DFT results

With r2SCAN+U, we obtain for CrPtRbF6 [F-43m, #216] a largest local moment of 2.52 Bohr magnetons, a saturation magnetisation μ_0M_s of 0.41 T and an energy by which FM order is favored over the best competing order of 31 meV per magnetic atom. Calculations on Au2Pt3ZrLi4 [P4/mmm, #123] with DFT-r2SCAN yield a solar absorptivity of a planar surface of 34 %, a plasmonic quality factor −ε1/ε2 at 633 nm of 0.49, a reflectivity R(λ = 633 nm) of 61 %, a luminous transmittance in daylight (10 nm film) of 29 %, a reflectivity difference ΔR between polarisations at λ = 633 nm of 14 points and a median-to-maximum ratio of the plasma frequencies along the three principal axes of 0.89. With DFT-r2SCAN, we obtain for Ga3Ti5 [I4/mcm, #140] an enthalpy of formation of -0.51 eV per atom. Measurements on GaY3S6 (Cmc21) find a band gap of 2.88 eV (powder, optical absorption edge). With DFT-HSE06, we obtain for GaY3S6 [Cmc21, #36] a calculated band-gap energy of 3.09 eV. With PBE+D3(BJ), we obtain for a 2D form of 4H-SnS2 (3 ML) a cleavage energy of 0.34 J/m^2. Calculations on SrZn2As2 [P-3m1] with DFT-HSE06 yield a calculated minimum vertical gap between the valence and conduction bands of 1.11 eV and a theoretical density of 5.40 g/cc. Calculations on TlLi6Po [R-3m, #166] with phonons alone in PBEsol, at 300 K yield an electron λ_mfp(300 K) of 7.1 nm. With DFT-PBEsol, we obtain for PdCa2O3 [Immm, #71] (keeping the Sr2PdO3 lattice) (remark: doubtful) a density of states within about 0.2 eV of the Fermi energy of 0.127 states/eV per atom. With DFT-PBEsol, we obtain for antifluorite Rb2Se [Fm-3m, #225] (remark: without LO-TO splitting) a highest phonon wavenumber at q = 0 (without LO–TO splitting) of 100 cm^-1. With HSEsol, we obtain for Au3KTe2 [P-3m1, #164] a calculated band-gap energy of 1.38 eV. With G0W0@r2SCAN, we obtain for KAlTiO4 [P63] a minimum direct G0W0 band gap (r2SCAN starting point) of 7.21 eV and an energy difference between the lowest direct and fundamental quasiparticle gaps (G₀W₀, r²SCAN starting point) of 0.01 eV. Calculations on MoLi2NF5 [P-1, #2] with DFT-r2SCAN yield an energy by which FM order is favored over the best competing order of -63 meV per magnetic atom. With r2SCAN+U, we obtain for MnNiNa2O4 [P2/c, #13] (remark: the magnetic order is undecided) a magnetic moment per atom of 0.12 μB/atom. In the lab, MnO2 (P42/mnm) shows a density of 5.06 g/cm³ (pyrolusite, single crystal) and a cohesive energy of 4.4716 eV per atom (tetragonal, 0 K). Calculations on β-MnO2 [P42/mnm] with DFT-PBE yield a theoretical density of 5.13 g/cc, an energy relative to competing phases of -111 meV per atom and a crystal binding energy relative to isolated atoms of 5.06 eV per atom. Calculations on zincblende BP [F-43m, #216] (-1% uniaxial strain parallel to [111]) with GFN1-xTB (tight binding) yield an E_strain of 1.353 meV per atom and an axial stress under uniaxial loading (tensile positive) of -3.666 GPa. Calculations on V2ThO6 [C2/m, #12] with DFT-r2SCAN yield an enthalpy of formation of -3.10 eV per atom.